DFT results

crystal, symmetry, experimental value, theory, B0 [GPa]
Fe₂Ni, Cmcm, "Fe2Ni (alloy, Fm-3m): bulk modulus = 101.6 GPa (298 K, adiabatic)", DFT (r2SCAN), 185